DFT results

CrTiSr₂O₆ [Fm3̄m], V_Ti⁰ defect, pure-element reservoirs, 40-atom supercell by r2SCAN (remark: doubtful: it includes the strain energy of another functional's geometry) => formation energy 11.3 eV
SnGeS₃ [P2₁/m] by r²SCAN+rVV10 => mass per unit volume 3.97 g/cm^3, decomposition energy ΔEd (compound minus competing phases) 36 meV per atom, cohesive energy 3.75 eV atom⁻¹ [observed: SnGeS3 (monoclinic, P21/c): density = 3.879 g/cm³ (calculated from X-ray cell)]
ScHgRbF₆ [P312], uniaxial ε_[112̄0] = +2.4%, ε⊥ = 0 by vdW-DF-C09 => E_strained − E_unstrained 2.127 meV per atom, axial stress under uniaxial loading (tensile positive) 1.539 GPa
NbSeS [P6₃mc] by r²SCAN+rVV10 => me* in the ab plane 2.2 m₀, conduction-band effective mass along c 17 m₀
ZnO by BEEF-vdW => volume 13 Å3/atom [observed: volume = 11.90 Å³/atom (293 K, diffraction)]
full-Heusler TiRu₂Ge by B3LYP => E_form -0.9 eV atom⁻¹
C₃₀H₃₀O₆S₂ [C2] by r²SCAN+rVV10 shifted to the HSE06 gap => refractive index (589 nm, 21° from c) 1.73, b-axis refractive index at 589 nm 1.83, refractive index n at 44° from [100] (λ = 589 nm) 1.88
LaGeSb [Cmcm] by r²SCAN+rVV10 => La 5d orbital occupancy per atom 2.2, occupied La 5d band centre relative to EF -2.41 eV, La 4f orbital occupancy per atom 0.2, occupied La 4f band centre relative to EF -1.54 eV, Ge 4s orbital occupancy per atom 1.4, occupied Ge 4s band centre relative to EF -8.18 eV